formula  symmetry  method  result  measured
NTi2Zn MAX phase  -  r²SCAN  average linear thermal expansion coefficient at 300 K 8.2 ppm/K; average linear thermal expansion coefficient between 300 and 1000 K 9.3 ppm/K; full-QHA average linear expansion coefficient α at 300 K 8.5 ppm/K; Grüneisen parameter γ at 300 K 1.39; thermal pressure coefficient at 300 K 3.7 MPa/K; zero-point volume expansion 0.58 % of volume  -
AlGa7Sb8  No. 216  r²SCAN+rVV10  average linear thermal expansion coefficient at 300 K 6.3 ppm/K; average linear thermal expansion coefficient between 300 and 1000 K 6.7 ppm/K; full-QHA average linear expansion coefficient α at 300 K 6.5 ppm/K; Grüneisen parameter γ at 300 K 0.76; thermal pressure coefficient at 300 K 1.0 MPa/K; zero-point volume expansion 0.33 % of volume  -
RhSi  Pnma  r²SCAN  average linear thermal expansion coefficient at 300 K 8.8 ppm/K; full-QHA average linear expansion coefficient α at 300 K 9.3 ppm/K; Grüneisen parameter γ at 300 K 1.92; thermal pressure coefficient at 300 K 5.1 MPa/K; zero-point volume expansion 0.50 % of volume  -
Be2Ge2AsP3  C2  r²SCAN  average linear thermal expansion coefficient at 300 K 5.4 ppm/K; average linear thermal expansion coefficient between 300 and 1000 K 6.9 ppm/K; full-QHA average linear expansion coefficient α at 300 K 5.5 ppm/K; Grüneisen parameter γ at 300 K 0.75; thermal pressure coefficient at 300 K 1.4 MPa/K; zero-point volume expansion 0.70 % of volume  -
GaO6Y3  No. 36  r²SCAN  average linear thermal expansion coefficient at 300 K 8.1 ppm/K; average linear thermal expansion coefficient between 300 and 1000 K 9.4 ppm/K; full-QHA average linear expansion coefficient α at 300 K 8.4 ppm/K; Grüneisen parameter γ at 300 K 1.45; thermal pressure coefficient at 300 K 3.6 MPa/K; zero-point volume expansion 0.67 % of volume  linear thermal expansion coefficient = 10.7 10⁻⁶/K (polycrystal, 69.98% dense, 295 to 1273 K, dilatometry)
TiSn3O8  Immm  r²SCAN  average linear thermal expansion coefficient at 300 K 4.4 ppm/K; average linear thermal expansion coefficient between 300 and 1000 K 5.7 ppm/K; full-QHA average linear expansion coefficient α at 300 K 4.5 ppm/K; Grüneisen parameter γ at 300 K 1.02; thermal pressure coefficient at 300 K 2.7 MPa/K; zero-point volume expansion 0.63 % of volume  -
Al7BN8  No. 8  r²SCAN  average linear thermal expansion coefficient at 300 K 3.6 ppm/K; average linear thermal expansion coefficient between 300 and 1000 K 5.6 ppm/K; full-QHA average linear expansion coefficient α at 300 K 3.7 ppm/K; Grüneisen parameter γ at 300 K 0.95; thermal pressure coefficient at 300 K 2.3 MPa/K; zero-point volume expansion 0.87 % of volume  -